Computed values

| Compound | Symmetry | Case | experimental value | Method | Remark | Result |
|---|---|---|---|---|---|---|
| perovskite magnesium metagermanate | Pnma, orthorhombic | - | MgGeO3 (Pbca): optical gap = 5.68 eV (polycrystal, 295 K, diffuse reflectance) | GW (G0W0 from r²SCAN) | - | calculated electronic band gap 5.7 eV |
| Sr2Au3In4Bi | P-4m2, tetragonal | - | - | DFT (r2SCAN) | - | 400–700 nm absorption cross section per volume of a sphere in water in the small-particle limit 18 μm²/μm³; 700–1350 nm absorption cross section per volume of a sphere in water in the small-particle limit 5.1 μm²/μm³ |
| LiH2PO3 (lithium dihydrogen phosphite) | Pna21, orthorhombic | - | - | DFT (r2SCAN) | - | mean atomic volume 10 Å^3/atom |
| Pt7Sn3 | C2/m, monoclinic | 119Sn Mössbauer spectroscopy | - | DFT (r2SCAN) | - | mean IS (vs. CaSnO3 or SnO2) 1.50 mm/s |
| KAgPuTe3 | Cmcm, orthorhombic | - | - | r²SCAN+rVV10 | - | mean atomic volume 32 Å^3/atom |
| Cs2PdH4 | P42/mnm | +3.6% uniaxial strain along [001], other dimensions held | - | DFT (r2SCAN) | - | strain energy 1.647 meV atom⁻¹; stress along the uniaxial loading direction (positive for tension) 0.588 GPa |
| LaFe4P12 | Im-3 | (110) surface, ending in P over 2 P and, on the other side, ending in 2 P over Fe2P2 | - | DFT (r2SCAN) | - | mean surface energy γ 1.61 J m-2; average isotropic surface stress (positive = tensile) -0.3 N/m |
| ordered Ge0.4375Si0.5625 | P1, triclinic | - | - | hybrid DFT (HSE06) | - | calculated direct band gap 1.11 eV; calculated band-gap energy (incl. SOC) 0.97 eV |
| ZnHfO3 | R3c | - | - | hybrid DFT (HSE06) | - | calculated minimum direct energy gap 5.423 eV; harmonic mean of the directional hole effective masses 2.441 m_0 |
| SrBiFeNbO6 | R3, rhombohedral | under biaxial strain of -2.25% in the (0001) plane, other dimensions fixed | - | rSCAN | - | largest local spin magnetic moment μ_spin 3.634 μB |
| SrAu10In | Pmmm, orthorhombic | - | - | DFT (r2SCAN) | - | interband contribution to ε2 at 0.5 eV 99; interband contribution to ε2 at 0.75 eV 64; interband contribution to ε2 at 1 eV 37; interband contribution to ε2 at 1.25 eV 23; interband contribution to ε2 at 1.5 eV 16; interband contribution to ε2 at 2 eV 13 |
| P4/mmm Ba2Nb5O9(001) on I4/m Ti4O5(001) | - | - | - | r²SCAN+rVV10 | - | work of separation 2.36 J m-2; closest atomic contact across the interface 2.00 Å; work function of the film minus that of the substrate 1.04 eV |
| Sc4ON | Imma, orthorhombic | - | - | DFT (r2SCAN) | - | scandium 3d occupation number per atom 1.7; DOS-weighted average of E − EF over occupied Sc 3d states -1.90 eV; oxygen 2p occupation number per atom 5.0; DOS-weighted average of E − EF over occupied O 2p states -6.75 eV; nitrogen 2p occupation number per atom 4.2; DOS-weighted average of E − EF over occupied N 2p states -4.56 eV |
| TiAs2S6 | R3, rhombohedral | - | - | HSE06+D3 | - | lowest zone-centre optic mode frequency (negative when imaginary) 96.65 cm⁻¹ |
| Ti3Ni2Cu | Cmmm, orthorhombic | - | - | DFT (r2SCAN) | - | Cu quadrupolar coupling constant CQ (absolute value) 7.37 MHz; frequency of the uppermost Cu NQR line 3.69 MHz |
| non-crystalline In-Ge-Si-O (cation ratio In:Ge:Si = 50:30:20) | - | - | - | r²SCAN+rVV10 | a learned potential made the glass | average Born effective charge of Ge 3.40 e; average Born effective charge of In 3.27 e; average Born effective charge of O -1.90 e; average Born effective charge of Si 3.32 e |
| YGa2(0001) [P6/mmm] on Ba2SnO4(001) [I4/mmm], coincidence cell 2 | - | - | - | r²SCAN+rVV10 | this method failed a lab check: work of separation | work of separation 0.865 J m-2 |
| RbGaH4 | F-43m, cubic | lattice fixed to that of CsGaH4 | - | DFT (r2SCAN) | - | lowest zone-centre optic mode frequency (negative when imaginary) -134.3 cm⁻¹; average high-frequency dielectric constant 2.320; orientationally averaged refractive index in the long-wavelength limit 1.523; signed birefringence (nε − nω) 0.000 |
| AgInGeS4 | I-4, tetragonal | - | - | DFT (r2SCAN) | - | S quadrupolar coupling constant CQ (absolute value) 20.4 MHz; frequency of the uppermost S NQR line 11.6 MHz |
| MgNi4B | P6/mmm | - | - | DFT (r2SCAN) | - | electric field gradient (EFG) Vzz at boron nuclei -0.87 ×10²¹ V/m²; η of the EFG at B 0.00; B quadrupolar coupling constant CQ (absolute value) 0.852 MHz; frequency of the uppermost B NQR line 0.426 MHz |
| MnFe2SnC | C2/m, monoclinic | - | - | r²SCAN + spin-orbit coupling | - | m_orb(Fe) for M ∥ b 0.063 μB |
| BaB2O4 | R3c | - | shear modulus = 11 GPa (β), Young's modulus = 30 GPa (β), Poisson's ratio = 0.41 (β), density = 3.85 g/cm³ (β, single crystal), bulk modulus = 60.6 GPa (β) | DFT (r2SCAN) | - | shear modulus 11.8 GPa; modulus of elasticity 33.0 GPa; Poisson ratio (ν) 0.40; ρ_calc 3.83 g/cc; bulk modulus (K) 47.9 GPa; A^U 25 |
| Ba2CuTaO6 | Fm-3m, cubic | - | - | DFT (r2SCAN) | - | hydrostatic pressure coefficient of the energy gap 22.6 meV/GPa; calculated ∂Eg/∂(ln V) -3.44 eV; fractional change in magnetic moment per fractional change in volume -0.34; bulk modulus (K) 152 GPa |
| NaAlSiO4 | Pca21, orthorhombic | interstitial hydrogen (H_i) | - | hybrid DFT (HSE06) | - | (+/-) CTL above the VBM 4.70 eV; (+/-) CTL below the CBM 1.82 eV |